DFT results

According to r²SCAN, BiCuZrS4 [Imma, #74] has a Bi RMS displacement per axis at 298 K of 0.103 Å, a Cu RMS displacement per axis at 298 K of 0.126 Å, a Zr RMS displacement per axis at 298 K of 0.092 Å and a S RMS displacement per axis at 298 K of 0.092 Å. According to r²SCAN, Ti4GeC2S [P-6m2, #187] has an incompressibility of 174 GPa. According to LDA, MgSnPSb [I212121] has an electron effective mass m* of 0.08 m_e. At the r²SCAN+rVV10 level, FrSb2 [C2/m, #12] shows a m*_h,∥c of 0.38 m_e, a hole effective mass along b of 1.5 m_e and a m_h* normal to the bc plane of 22 m_e. According to r²SCAN+rVV10, Rb3BaCe2S6 [C2/m, #12] has an incompressibility of 39 GPa. According to HSE06, a vacancy of Ti next to interstitial H in anatase TiO2 [I41/amd] (remark: the host may rearrange around v_Ti–H_i(+1); the host may rearrange around v_Ti(0)) has an E_b (V_Ti^0 + H_i^1+ ⇌ (V_Ti–H_i)^1+, energy cost of separating the pair) of 0.82 eV. At the r²SCAN level, Cu3AuS2 [P1, #1] shows a specific heat at constant volume at 298 K of 0.306 J g⁻¹ K⁻¹. According to PET-OMat-S (machine-learned potential), NbNi3 [Pm-3n] has a lowest Γ-point phonon frequency excluding acoustic modes (imaginary reported as negative) of 83.94 cm⁻¹. According to r²SCAN, the (001) surface of V2PdPt3 [Pmm2] (ending in Pt over V, Pt and Pd) has an electron work function of 5.08 eV. At the Boltzmann equation in the hybrid HSE06 level, BaW6Br3Cl11 [R3, #146] (temperature: 300) (remark: relaxed again to a c axis 7% longer than its try's) shows a directionally averaged HSE06 κ_L at 300 K of 0.27 W/(m·K), a HSE06 Boltzmann-transport lattice thermal conductivity κ_l along the poorest-conducting direction at 300 K of 0.27 W/(m·K), a κ_L,max/κ_L,min at 300 K (HSE06, BTE) of 1.00, a HSE06 mean relative line width of the phonon modes at 300 K from the Peierls-Boltzmann equation of 3.28 % and a fractional contribution of the wave-like channel to κ_ph at T = 300 K (BTE, HSE06 force constants) of 38.58 %. According to r²SCAN+rVV10, the cubic KCl(100)/tetragonal PbTiO3(100) interface has an ideal work of separation (W_sep) of 0.411 J m-2, a smallest cross-interface atomic separation of 2.59 Å and an interfacial dipole of -0.498 eV. According to r²SCAN+rVV10, melt-quenched amorphous As22Se78 (remark: a learned potential made the glass) has a density of 4.290 g cm⁻³, a Young's modulus of elasticity of 12.529 GPa, an average coordination number of 2.217, an average nearest-neighbor bond length of 2.399 Å and an energy of formation from the elements of 0.022 eV/atom. At the PBEsol+DMFT level, Ni5GaAs [P4/mmm, #123] (fixed Ni5MgAs cell) shows a largest local d moment surviving at long times in the paramagnet of 0.061 μB, a largest instantaneous d-electron local moment of 1.004 μB and a m*/m_band of 1.399. At the r²SCAN level, Sc3Mg6Ag [P2_1/m, #11] shows a plasma energy ħω_p of 2.78 eV, a square root of the mean-square Fermi velocity of 3.48 ×10⁵ m/s, a λ × ρ_0 of 24.0 ×10⁻¹⁶ Ω m², a lowest plasma frequency ω_p of 2.53 eV, a maximum plasma energy ħω_p of 3.07 eV and a ρ × λ (best axis) of 19.9 ×10⁻¹⁶ Ω m². At the SCAN level, Sr2SnS3F2 [Pnma, #62] shows a unit cell dimension a of 5.936 Å, a lattice parameter b of 18.824 Å and a unit-cell edge length c of 5.934 Å. In the lab, Sr2SnS3F2 (Pnma) shows a = 5.936, b = 18.842, c = 5.949 Å (diffraction, on the paper's own axes). At the r²SCAN+U level, CsBaCrO4 [P2_1/m, #11] shows a distance to the convex hull of 44 meV per atom and a density of 4.32 g cm⁻³. According to r²SCAN with HSE06 band edges, Rb_Dy in RbDyO2 [R-3m, #166] (remark: further charges may be stable; 4f levels left out) has a trap level E_t − E_v (1-/2-) of 1.66 eV and a trap depth E_c − E_t (1-/2-) of 3.41 eV. At the r²SCAN level, ScAl3 [P6_3/mmc, #194] shows a ⟨V_Bader⟩(Sc) of 11.8 Å^3 and a ⟨V_Bader⟩(Al) of 19.0 Å^3. At the r²SCAN level, Cu6Au3Ge [P2_1/m, #11] shows a Ge 4p electron count per atom (filled states) of 3.1 and a DOS-weighted average of E − E_F over occupied Ge 4p states of -4.52 eV. At the HSE06+D3(BJ) level, vanadium replacing molybdenum in 2H-MoSe2 (12.5% V-doped) (remark: doubtful) shows a theoretical widest gap in the density of states around E_F of 0.792 eV, a total spin magnetic moment of the cell of 0.500 μB and a highest spin magnetic moment among all atomic sites of 0.755 μB. Experimentally, undoped MoSe2 (P63/mmc) has a band gap of 1.06 eV (single crystal, indirect, photocurrent spectroscopy). According to r²SCAN with spin–orbit coupling, holes in RbBiS2 [R-3m] (remark: The undoped crystal's own electrons and holes change the coefficient by 10 μV/K or more up to 10¹⁸ per cm³ at 900 K, and the second set's often at heavier doping and lower temperature too. Those values hang on the gap, and on giving electrons and holes the same relaxation time. r2SCAN usually makes a gap too narrow. HSE06 gives these bands a gap of 1.49 eV) has a maximum power factor per unit relaxation time (PF/τ) at 300 K of 63 ×10¹⁰ W/(m K² s), a maximum power factor per unit relaxation time (PF/τ) at 600 K of 78 ×10¹⁰ W/(m K² s) and a maximum power factor per unit relaxation time (PF/τ) at 900 K of 79 ×10¹⁰ W/(m K² s). According to HSE06, SrLaCo [Cmcm, #63] has a lowest Γ-point phonon frequency excluding acoustic modes (imaginary reported as negative) of 30.08 cm⁻¹. At the r²SCAN+rVV10 level, Hg8Cd7RhTe8Se8 [P1, #1] shows a shear modulus G of 14 GPa and a Young's modulus of elasticity of 37 GPa. According to HSE06, BaAl2Sn3 [P6/mmm, #191] (fixed BaGa2Sn3 cell) (remark: doubtful: the k-mesh, or the interpolation on it, may be too coarse) has a density of electronic states g(E) within roughly 0.2 eV on either side of the Fermi level of 0.340 states/eV per atom.